Ti2CN (P-6m2) | PBEsol | volume 11.3 Å³/atom
Sr4Ta2O9 (C2/c) | r2SCAN | volume 14.4 Å³/atom
Al2PAs (R3m) | r2SCAN | volume 21.6 Å³/atom
NaVW2O8 (P2) | PBEsol | density 7.04 g/cm³ | states at Fermi level 0.37 per eV per atom
Nb5Cu4Si4 (I4/m), (001) in-plane biaxial strain of -0.5% | PBE | computed band gap 0.00 eV
YPt2 (Cmcm) | PBEsol | resistivity at 300 K of a square wire 8 nm wide 20.8 μΩ cm
Li2(IO3)2(O2) (P1) | PBEsol | largest atomic moment 0.54 μB | magnetisation 0.00 T | lead of parallel spins over the best other order -3 meV per magnetic atom
TiMoAl4 (C2/m) | r2SCAN | density of states within about 0.4 eV of the Fermi level 0.435 states/eV per atom
strontium bromoiodide (Pnma) | r2SCAN+rVV10 | formation energy -2.21 eV/atom
Cs2GeP2 (Ibam) | r2SCAN | electronic permittivity by r2SCAN 5.30
YIr4B4 (P4_2/nmc) | r2SCAN | formation energy -0.55 eV/atom
La2GaAl2As (010) (Imm2), 8.7 Å slab | PBE (remark: doubtful: it includes the strain energy of another functional's geometry) | surface energy 0.97 J/m2
1T-titanium(IV) selenide (P-3m1), ultrathin sheet, 2L | LDA | cleavage energy 0.31 J/m2
Y7Rh3 (P6_3mc) | r2SCAN | volume 26.0 Å³/atom
KTlF4 (I4_1/amd) | optB86b-vdW | magnetic moment 0.00 μB/atom
dipalladium silicide (P-62m) | r2SCAN | density 9.45 g/cm³ | energy above competing phases -102 meV/atom | cohesive energy 4.97 eV/atom | states at Fermi level 0.19 per eV per atom [expt.: density 9.589 g/cm³ (Fe2P type, X-ray density)]
rock-salt tantalum(IV) carbide (Fm-3m), at 5 GPa | PET-OMAD-S (machine-learned potential) | bulk modulus 328 GPa [expt.: TaC (Fm-3m) at ambient pressure: bulk modulus 330 GPa]
silver tetraiodomercurate(II) (P-42m) | PBEsol | volume 36.2 Å³/atom [expt.: volume 36.41 Å³/atom (diffraction)]
indium orthovanadate (I4_1/amd) | PBEsol | formation energy -2.03 eV/atom
tin antimonide (R3m) | r2SCAN+rVV10 | magnetic moment 0.00 μB/atom
LaZrSiH (P4/nmm) | r2SCAN | magnetisation 0.00 T | size of the spin polarisation at Fermi level 0.0 %
La3V2N6 (I4/mmm) | r2SCAN | resistivity at 300 K of a square wire 8 nm wide in r2SCAN 64.2 μΩ cm
antifluorite disodium selenide, (111) in-plane biaxial strain of +0.5% | PBEsol | volume 26.0 Å³/atom [expt.: unstrained Na2Se (Fm-3m): volume 26.31 Å³/atom (diffraction)]
Mg6GaSb (Pmm2) | r2SCAN | lattice constant a 5.079 Å | lattice constant b 6.163 Å | lattice constant c 5.512 Å